Formula, Symmetry, System, Method, Remark, Result, measured
Y2RuPtC, P4/mmm, -, DFT-HSE06, -, computed band gap 0.00 eV, -
Al₂AsP, #115, -, DFT-r2SCAN, -, max. Γ phonon freq. (computed cell) 416.9 cm-1, -
Zn5Se4S, Imm2, -, DFT-HSE06, -, computed band gap 2.57 eV, "ZnS0.2Se0.8 (P63mc): band gap = 2.84 eV (nanostructure, UV-vis absorption edge)"
Na₂Sr₂Tl, #139, -, DFT-r2SCAN, -, reflection dip wavelength λ_dip 410 nm; R at the reflectance dip 42 %, -
Mg6RhSb2, P-62m, -, DFT-r2SCAN, -, formation enthalpy -0.38 eV atom⁻¹, -
2H-aluminum nitride, -, Y_Al-Zr_Al complex, PBE0, -, "pair binding energy (Y_Al (q = 0) + Zr_Al (q = +1) ⇌ (Y_Al–Zr_Al) (q = +1), energy released on pairing) 0.00 eV; pair binding energy (Y_Al (q = 0) + Zr_Al (q = 0) ⇌ (Y_Al–Zr_Al) (q = 0), energy released on pairing) 0.24 eV; pair binding energy (Y_Al (q = 0) + Zr_Al (q = -1) ⇌ (Y_Al–Zr_Al) (q = -1), energy released on pairing) 0.54 eV", -
Zr₄AlAsN₂, #187, -, DFT-PBEsol, -, elastic constant C33 282.6 GPa; elastic constant C44 130.0 GPa; ν (Hill average) 0.237; polycrystalline longitudinal sound velocity 6.759 km s⁻¹; polycrystalline transverse sound velocity 3.970 km s⁻¹; Debye temperature (elastic) 522.2 K, -
CuSnOS, #129, -, r²SCAN+rVV10, -, computed band gap 0.00 eV, -
a-ZrO₂ with a V₃Al metal gate, -, -, r²SCAN with HSE06 band edges, a learned potential made the glass; doubtful, p-type SBH 4.059 eV, -
RuAsP, #31, hole carriers, HSE06 with spin–orbit coupling, -, thermopower at 300 K for a doping level of 1e+18 cm⁻³ 456 μV K⁻¹; thermopower at 300 K for a doping level of 1e+19 cm⁻³ 268 μV K⁻¹; thermopower at 300 K for a doping level of 1e+20 cm⁻³ 128 μV K⁻¹; thermopower at 300 K for a doping level of 1e+21 cm⁻³ 58 μV K⁻¹, -
zinc-blende gallium bismuthide, -, -, r²SCAN+rVV10, -, reflectivity at 450 nm 39 %; reflectivity at 550 nm 39 %; reflectivity at 633 nm 43 %; reflectivity at 650 nm 44 %, -
Sr₂Pt₂Al, #43, -, DFT-r2SCAN, -, real part ε1 of the complex permittivity for 633 nm light -5.9; imaginary dielectric function ε2(633 nm) 13, -
Co5AlCu, I4mm, +0.8% biaxial strain in the (001) plane, EV93, -, computed band gap 0.00 eV, -
Ti4AlSb2, I4/mcm, -, DFT-r2SCAN, -, D_calc 5.62 g/cm^3; energy relative to competing phases 53 meV/atom; crystal binding energy relative to isolated atoms 4.42 eV atom⁻¹; Fermi-level density of states 0.59 per eV per atom, -
Hg₃PClI₂, #6, -, DFT-PBEsol, -, cell volume per atom 31.7 Å3/atom, -
Cr₂MnSi, #71, -, DFT-r2SCAN, -, reflectivity at 450 nm 57 %; reflectivity at 550 nm 57 %; reflectivity at 633 nm 57 %; reflectivity at 650 nm 57 %, -
Rb4LiMn3Br12, Im-3m, -, DFT-HSE06, -, max. abs. magnetic moment per Mn atom (within atomic spheres) 4.39 μB, -
zirconium diantimonide (ZrSb₂), #129, -, DFT-PBEsol, -, cell volume per atom 23.8 Å3/atom, ZrSb2 (Pnnm): volume = 24.13 Å³/atom (diffraction)
film of Zr₂Si(101) on CdP₂(100), -, -, r²SCAN+rVV10, this method failed a lab check: work of separation, W_sep 1.85 J m⁻², -
La2NiTiS5, Cmc21, -, DFT-HSE06, -, computed band gap 0.69 eV, -
Li₂SrCu₂N₂, #141, -, DFT-r2SCAN, -, effective mass of holes in the a–b plane 1.1 m₀, -
Co₂GeO₃, #2, T = 300 K, r²SCAN+U, -, lattice thermal conductivity along the a axis within a single 100 nm grain 3.3 W/m-K; intragranular κ_lat along the b axis (grain size 100 nm) 2.6 W/m-K; intragrain lattice thermal conductivity along c for a grain size of 100 nm 3.4 W/m-K, -
3R-molybdenum ditelluride, #160, -, HSE06 with spin–orbit coupling, -, "thermopower S (undoped, a direction, 600 K) -138 μV K⁻¹; thermopower S (undoped, a direction, 900 K) -76 μV K⁻¹; intrinsic c-axis thermopower at 600 K -841 μV K⁻¹; intrinsic c-axis thermopower at 900 K -610 μV K⁻¹", -
Cu₂Ta₄O₁₁, #15, -, DFT-r2SCAN, -, high-frequency dielectric constant 5.86; ε0 − ε∞ 57.3; n 2.42; Δn 0.144; sub-bandgap reflectance 0.173; electronic part of the polarisability (αel) 30.8 Å³ per formula unit, -